With HSE06@PBE, we obtain for rhombohedral NaLiSbNbS6 [R3] (+3% uniaxial strain parallel to [0001]) a calculated smallest direct gap of 1.353 eV.
With GGA-PBE, we obtain for orthorhombic Sn [Cmce] a volume of 28.0 Å³ per atom. When Sn (I41/amd) is measured, the volume is 27.05 Å³/atom (diffraction).
With GGA-PBEsol, we obtain for tetragonal Ti2PtRh [P4/mmm] (cell parameters taken from RhPtAl2) a density of states within about 0.2 eV of the Fermi level of 1.300 states/eV per atom and a mean Fermi velocity of 3.415 10⁵ m/s.
Calculations on tetragonal MgKP [P4/nmm] with HSE yield a formation energy of -0.74 eV per atom.
Calculations on CsCl-type RhSm with r²SCAN yield a formation energy of -0.77 eV per atom.
Calculations on rhombohedral NbTiCN [R3m] with GGA-PBEsol yield a density of states within about 0.2 eV of the Fermi level of 0.339 states/eV per atom, a mean Fermi velocity of 6.430 10⁵ m/s, a Drude plasma energy (mean over directions) of 6.534 eV, a Drude plasma energy (in the basal plane) of 7.099 eV, a Drude plasma energy (along c) of 5.223 eV and a resistivity times mean free path, ρλ (mean over directions) of 8.367 10⁻¹⁶ Ω m².
With at 0 K, r²SCAN, we obtain for orthorhombic Ba2CN2F2 [Fmm2] a largest clamped Pockels coefficient r of 7.44 pm/V, a clamped n³r in the best direction of 46.3 pm/V and a largest clamped n³r over the permittivity along the field of 5.62 pm/V.
Calculations on monoclinic CuTl2PS4 [C2] with HSE yield a calculated band gap of 2.28 eV.